Cd₄P₂I₃ (space group Pbca) / r²SCAN+D4 / formation energy per atom -0.46 eV atom⁻¹
Ti₂S (space group Pnnm) / r2SCAN / formation energy per atom -1.21 eV atom⁻¹
NbMn₂ Laves phase / revPBE+D3 / formation energy per atom -0.19 eV atom⁻¹; vs expt.: formation enthalpy = -45.04 kJ/mol (C14 Laves, MgZn2-type, 298 K, drop isoperibolic calorimetry in Ni bath)
C3H6K2N10O4 (space group P-1) / r²SCAN+rVV10 / formation energy per atom -0.42 eV atom⁻¹
Ga₂ZrO₅ (space group P2/c) / r2SCAN / formation energy per atom -2.66 eV atom⁻¹
Li₂Sr₂PBi (space group P6̄m2) / r2SCAN / formation energy per atom -1.03 eV atom⁻¹
Co₃MnO₄ (space group Pmn2₁) / r²SCAN+U / formation energy per atom -1.42 eV atom⁻¹
RuCuZn4 (space group Cmmm) / r2SCAN / formation energy per atom -0.05 eV atom⁻¹
MnGeTe3 (space group R-3), sheet, 1 layer / r²SCAN+rVV10 / formation energy per atom -0.19 eV atom⁻¹
Pb₅GeO₈ (space group P1̄) / LAK (remark: doubtful: it includes the strain energy of another functional's geometry) / formation energy per atom -1.44 eV atom⁻¹
Na₂ScGaBr₆ (space group R3) / r²SCAN+rVV10 / formation energy per atom -1.57 eV atom⁻¹
Ba₄YSn₃O₁₂ (space group Im3̄m) / r2SCAN / formation energy per atom -2.62 eV atom⁻¹
ordered Ge₀.₁Sn₀.₉ (space group R3m) / r2SCAN / formation energy per atom 0.02 eV atom⁻¹
Ti₂NP (space group R3m) / RPA@r²SCAN / formation energy per atom -1.41 eV atom⁻¹
InRhVO6 (space group P-1) / r2SCAN / formation energy per atom -1.63 eV atom⁻¹
LaAu3F12 (space group R-3c) / r2SCAN / formation energy per atom -2.02 eV atom⁻¹